Computed values

r2SCAN+rVV10 gives melt-quenched amorphous Ga–Ge–Se (26 at.% Ga, 20 at.% Ge and 54 at.% Se) (remark: a learned potential made the glass) a phonon contribution to the entropy at 300 K of 4.65 k_B per atom and a vibrational zero-point energy of 27.4 meV atom⁻¹.
DFT-r2SCAN gives Zr5Sb4 (P63/mcm) a Cp(300 K) of 223.2 J/(mol K), a specific heat capacity at 300 K of 0.237 J/g·K and an electronic contribution to the heat capacity of 3.6 J/(mol K).
DFT-r2SCAN predicts that tetragonal GaFe6Si (P4/mmm, tetragonal) has a constant-volume heat capacity (Cv, 50 K) of 24.8 J/(mol K), a constant-volume heat capacity (Cv, 100 K) of 93.6 J/(mol K), a constant-volume heat capacity (Cv, 200 K) of 160.0 J/(mol K), a constant-volume heat capacity (Cv, 298 K) of 180.0 J/(mol K), a constant-volume heat capacity (Cv, 600 K) of 194.4 J/(mol K) and a constant-volume heat capacity (Cv, 1000 K) of 197.6 J/(mol K).
r2SCAN+rVV10 predicts that tetragonal Sn4S5 (I4/m, tetragonal) has a 50 K vibrational entropy of 51.3 J/(mol K), a 100 K vibrational entropy of 142.2 J/(mol K), a 200 K vibrational entropy of 273.6 J/(mol K), a 298 K vibrational entropy of 358.2 J/(mol K), a 600 K vibrational entropy of 512.1 J/(mol K) and a 1000 K vibrational entropy of 626.4 J/(mol K).
DFT-r2SCAN predicts that PrRuSi (P4/nmm) has a ΔE_hull of 0.0 meV atom⁻¹, a density of states at the Fermi level of 0.65 per eV per atom, a band value of the electronic specific heat coefficient of 4.59 mJ/(mol K²) and a crystallographic density Dx of 7.11 g cm⁻³.
DFT-r2SCAN gives orthorhombic AlY4S3 (Cmmm, orthorhombic) a ΔE_hull of 72 meV atom⁻¹, a cohesive energy of the solid of 5.37 eV atom⁻¹, a density of states at the Fermi level of 0.37 per eV per atom, a band value of the electronic specific heat coefficient of 6.96 mJ/(mol K²) and a crystallographic density Dx of 4.38 g cm⁻³.
When CuI (F-43m) at ambient pressure is measured, the linear thermal expansion coefficient is 19.2 10⁻⁶/K, the heat capacity is 54.06 J/(mol K) (powder, 298.15 K, low-temperature data of King et al.) and the standard entropy is 96.4 J/(mol K) (298.15 K). PET-OMAD-S (machine-learned potential) predicts that γ-CuI (F-43m) (at 2 GPa) has a linear CTE α_avg (300 K) of 7.908 ×10⁻⁶ K⁻¹, a Grüneisen coefficient at a temperature of 300 K of 0.880, a molar heat capacity at constant pressure and 300 K of 48.64 J/(mol K) and a S_298.15 of 87.84 J/(mol K).
DFT-r2SCAN predicts that Hf10AuSn7 (P-31m) has a ΔE_hull of 0.0 meV atom⁻¹, a cohesive energy of the solid of 5.45 eV atom⁻¹, a density of states at the Fermi level of 0.55 per eV per atom, a band value of the electronic specific heat coefficient of 23.2 mJ/(mol K²), a crystallographic density Dx of 12.18 g cm⁻³ and an E_form (SOC) of -0.467 eV atom⁻¹.
r2SCAN+rVV10 gives monoclinic TiU2K2Te6 (C2/m, monoclinic) a ΔE_hull of 48 meV atom⁻¹, a cohesive energy of the solid of 4.16 eV atom⁻¹, a density of states at the Fermi level of 0.32 per eV per atom, a band value of the electronic specific heat coefficient of 8.4 mJ/(mol K²), a crystallographic density Dx of 5.71 g cm⁻³ and an E_form (SOC) of -1.078 eV atom⁻¹.
r2SCAN+rVV10 predicts that melt-quenched amorphous Si0.605N0.395:H (14 at.% H, ρ = 2.393 g/cm³) (remark: a learned potential made the glass) has a phonon contribution to the entropy at 300 K of 1.48 k_B per atom and a vibrational zero-point energy of 112 meV atom⁻¹.
PET-OMAD-S (machine-learned potential) gives MgGeAs2 (I-42d) a linear CTE α_avg (300 K) of 5.319 ×10⁻⁶ K⁻¹, a Grüneisen coefficient at a temperature of 300 K of 0.558, a molar heat capacity at constant pressure and 300 K of 92.64 J/(mol K) and a S_298.15 of 133.96 J/(mol K).
PBEsol+DMFT gives tetragonal Ga8Co4RuFe (P4/mmm, tetragonal) an electronic specific heat coefficient Cel/T of 39.13 mJ/(mol K²).